First-principles data

La10.6Ge9.2Ti9.2Ta5.1O65.8 glass by r2SCAN+rVV10 (remark: a learned potential made the glass) -> phonon entropy at 300 K 2.45 k_B per atom, E_ZPE 69.3 meV per atom
HfNbVTe6 (space group P3m1) by PBEsol+DMFT -> Sommerfeld coefficient γ 28.530 mJ/(mol K²)
Na2Cu2F7 (space group Imma) by r²SCAN -> convex hull distance ΔE_hull 0.0 meV per atom, cohesive energy (E_coh) 3.72 eV/atom, total DOS at the Fermi energy 0.12 per eV per atom, bare Sommerfeld coefficient 3.2 mJ/(mol K²), ρ 3.83 g cm⁻³
Mg2IrAl intermetallic (space group P6_3/mmc) by r²SCAN -> convex hull distance ΔE_hull 0.0 meV per atom, cohesive energy (E_coh) 4.10 eV/atom, total DOS at the Fermi energy 0.58 per eV per atom, bare Sommerfeld coefficient 5.48 mJ/(mol K²), ρ 6.39 g cm⁻³, ΔEf with SOC -0.557 eV/atom
IrCuZnGa intermetallic (space group F-43m) by r²SCAN -> convex hull distance ΔE_hull 75 meV per atom, cohesive energy (E_coh) 4.08 eV/atom, total DOS at the Fermi energy 0.37 per eV per atom, bare Sommerfeld coefficient 3.48 mJ/(mol K²), ρ 12.15 g cm⁻³, ΔEf with SOC -0.232 eV/atom
CaRhPtGa2 intermetallic (space group I-4m2) by r²SCAN -> convex hull distance ΔE_hull 31 meV per atom, cohesive energy (E_coh) 4.63 eV/atom, total DOS at the Fermi energy 0.37 per eV per atom, bare Sommerfeld coefficient 4.40 mJ/(mol K²), ρ 8.69 g cm⁻³, ΔEf with SOC -0.842 eV/atom
ScPt2Zn2Ga2 intermetallic (space group R-3m) by r²SCAN -> convex hull distance ΔE_hull 58 meV per atom, cohesive energy (E_coh) 4.15 eV/atom, total DOS at the Fermi energy 0.47 per eV per atom, bare Sommerfeld coefficient 7.84 mJ/(mol K²), ρ 10.29 g cm⁻³, ΔEf with SOC -0.709 eV/atom
amorphous In66Al16Ga11Sn7 oxide by r2SCAN+rVV10 (remark: a learned potential made the glass) -> phonon entropy at 300 K 2.50 k_B per atom, E_ZPE 66.5 meV per atom
cinnabar-type HgO by r2SCAN+rVV10 -> phonon contribution to the entropy (T = 50 K) 14.6 J/(mol K), phonon contribution to the entropy (T = 100 K) 31.0 J/(mol K), phonon contribution to the entropy (T = 200 K) 53.8 J/(mol K), phonon contribution to the entropy (T = 298 K) 69.8 J/(mol K), phonon contribution to the entropy (T = 600 K) 101.8 J/(mol K), phonon contribution to the entropy (T = 1000 K) 126.6 J/(mol K); vs lab value: standard entropy 17.6 cal/(mol K) (hexagonal, 298 K)
Rh2TiIn intermetallic (space group I4/mmm) by r²SCAN -> convex hull distance ΔE_hull 0.0 meV per atom, cohesive energy (E_coh) 5.26 eV/atom, total DOS at the Fermi energy 0.31 per eV per atom, bare Sommerfeld coefficient 2.96 mJ/(mol K²), ρ 9.89 g cm⁻³
Sc5Ni (space group P63/mmc) by PBEsol+DMFT -> Sommerfeld coefficient γ 26.064 mJ/(mol K²)
Sc4Ru2ZnSn intermetallic (space group R-3m) by r²SCAN -> convex hull distance ΔE_hull 67 meV per atom, cohesive energy (E_coh) 4.73 eV/atom, total DOS at the Fermi energy 0.45 per eV per atom, bare Sommerfeld coefficient 8.48 mJ/(mol K²), ρ 6.49 g cm⁻³, ΔEf with SOC -0.553 eV/atom
CoNi5 intermetallic (space group P-6m2) by PBEsol+DMFT -> Sommerfeld coefficient γ 111.54 mJ/(mol K²)
CaMgAu intermetallic (space group P4/nmm) by r²SCAN -> convex hull distance ΔE_hull 26 meV per atom, cohesive energy (E_coh) 3.06 eV/atom, total DOS at the Fermi energy 0.55 per eV per atom, bare Sommerfeld coefficient 3.90 mJ/(mol K²), ρ 6.04 g cm⁻³, ΔEf with SOC -0.675 eV/atom
Ca2PtAg intermetallic (space group P2_1/m) by r²SCAN -> convex hull distance ΔE_hull 0.0 meV per atom, cohesive energy (E_coh) 3.85 eV/atom, total DOS at the Fermi energy 0.35 per eV per atom, bare Sommerfeld coefficient 3.32 mJ/(mol K²), ρ 6.52 g cm⁻³, ΔEf with SOC -0.645 eV/atom
niobium nickel boride Nb3Ni20B6 (space group Fm-3m) by r²SCAN -> convex hull distance ΔE_hull 0.0 meV per atom, cohesive energy (E_coh) 5.51 eV/atom, total DOS at the Fermi energy 0.67 per eV per atom, bare Sommerfeld coefficient 45.8 mJ/(mol K²), ρ 8.70 g cm⁻³
scheelite-type BaMoO4 (space group I41/a) by r²SCAN -> crystal density (300 K) 4.84 g cm⁻³, bulk modulus K0 in the static approximation 63 GPa, incompressibility at 0 K 62 GPa, incompressibility at 300 K 60 GPa, Cp(300 K) 117.6 J/(mol K), mass-specific heat capacity at 300 K 0.395 J/(g K); vs lab value: density 4.975 g/cm³ (298 K), bulk modulus 56 GPa (scheelite, high-pressure synchrotron powder X-ray diffraction), heat capacity 118.4 J/(mol K) (298.15 K, low-temperature calorimetry)
titanium gallium carbide Ti3GaC (space group Pm-3m) by PBEsol -> isotropically averaged linear thermal expansion coefficient (TEC) at 300 K 6.634 ×10⁻⁶ K⁻¹, Grüneisen coefficient at a temperature of 300 K 1.331, Cp at 300 K 105.40 J/(mol K), absolute entropy at 298.15 K 121.55 J/(mol K)
SrNiAuGa2 intermetallic (space group P4/nmm) by r²SCAN -> convex hull distance ΔE_hull 68 meV per atom, cohesive energy (E_coh) 3.64 eV/atom, total DOS at the Fermi energy 0.46 per eV per atom, bare Sommerfeld coefficient 5.45 mJ/(mol K²), ρ 8.19 g cm⁻³, ΔEf with SOC -0.540 eV/atom
cobalt silicide Co2Si (space group Pbcm) by r²SCAN -> convex hull distance ΔE_hull 73 meV per atom, cohesive energy (E_coh) 4.95 eV/atom, total DOS at the Fermi energy 0.43 per eV per atom, bare Sommerfeld coefficient 3.00 mJ/(mol K²), ρ 7.42 g cm⁻³; vs lab value: Co2Si (C37, Pnma): density 7.28 g/cm³
LaMg2Al intermetallic (space group F-43m) by r²SCAN -> convex hull distance ΔE_hull 75 meV per atom, cohesive energy (E_coh) 2.95 eV/atom, total DOS at the Fermi energy 0.27 per eV per atom, bare Sommerfeld coefficient 2.56 mJ/(mol K²), ρ 3.67 g cm⁻³
Mg2AgAl (space group Amm2) by r²SCAN -> convex hull distance ΔE_hull 43 meV per atom, cohesive energy (E_coh) 2.56 eV/atom, total DOS at the Fermi energy 0.30 per eV per atom, bare Sommerfeld coefficient 2.84 mJ/(mol K²), ρ 4.02 g cm⁻³
WNi4 (space group I4/m) by PBEsol+DMFT -> Sommerfeld coefficient γ 13.750 mJ/(mol K²)
In4P2AsSb (space group I-4) by r²SCAN -> minimum optical phonon frequency ω_min at the Γ point (imaginary modes negative) 54.67 cm⁻¹, isotropically averaged linear thermal expansion coefficient (TEC) at 300 K 5.008 ×10⁻⁶ K⁻¹, Grüneisen coefficient at a temperature of 300 K 0.643, Cp at 300 K 187.12 J/(mol K), absolute entropy at 298.15 K 290.32 J/(mol K)
MgRhCuZn intermetallic (space group Pmmm) by r²SCAN -> convex hull distance ΔE_hull 4 meV per atom, cohesive energy (E_coh) 3.48 eV/atom, total DOS at the Fermi energy 0.25 per eV per atom, bare Sommerfeld coefficient 2.32 mJ/(mol K²), ρ 7.77 g cm⁻³
TaNiAs (space group P-62m) by PBEsol+DMFT -> Sommerfeld coefficient γ 3.753 mJ/(mol K²)
NbAg2Zn3 intermetallic (space group P4/mmm) by r²SCAN -> convex hull distance ΔE_hull 71 meV per atom, cohesive energy (E_coh) 2.83 eV/atom, total DOS at the Fermi energy 0.38 per eV per atom, bare Sommerfeld coefficient 5.34 mJ/(mol K²), ρ 8.91 g cm⁻³
Y2Pt4InSn3 intermetallic (space group P-4m2) by r²SCAN -> convex hull distance ΔE_hull 119 meV per atom, cohesive energy (E_coh) 5.16 eV/atom, total DOS at the Fermi energy 0.48 per eV per atom, bare Sommerfeld coefficient 11.3 mJ/(mol K²), ρ 10.94 g cm⁻³, ΔEf with SOC -0.817 eV/atom
Sr2AlSn3 intermetallic (space group Cm) by r²SCAN -> convex hull distance ΔE_hull 93 meV per atom, cohesive energy (E_coh) 3.30 eV/atom, total DOS at the Fermi energy 0.43 per eV per atom, bare Sommerfeld coefficient 6.12 mJ/(mol K²), ρ 5.23 g cm⁻³, ΔEf with SOC -0.474 eV/atom
Hf (space group P6_3/mmc) by PBEsol with spin–orbit coupling -> ΔSC 0.85 meV, relative spread of the superconducting gap 26 %, London penetration length 61 nm, coherence length 48 nm, γ (with electron-phonon mass enhancement) 5.3 mJ/(K² mol of formula units), Fermi-level density of states g(EF) summed over spin 1.19 per eV per atom; vs lab value: Hf (hcp, P63/mmc): Sommerfeld coefficient 2.2 mJ/(mol K²)
indium hafnium tantalum oxide InHfTaO6 (space group P-31c) by r²SCAN -> heat capacity at 50 K and constant volume 28.8 J/(mol K), heat capacity at 100 K and constant volume 70.2 J/(mol K), heat capacity at 200 K and constant volume 134.1 J/(mol K), heat capacity at 298 K and constant volume 171.0 J/(mol K), heat capacity at 600 K and constant volume 207.9 J/(mol K), heat capacity at 1000 K and constant volume 217.8 J/(mol K)
Mg4RhAg3 intermetallic (space group P4/mmm) by r²SCAN -> convex hull distance ΔE_hull 1 meV per atom, cohesive energy (E_coh) 2.91 eV/atom, total DOS at the Fermi energy 0.28 per eV per atom, bare Sommerfeld coefficient 5.20 mJ/(mol K²), ρ 6.35 g cm⁻³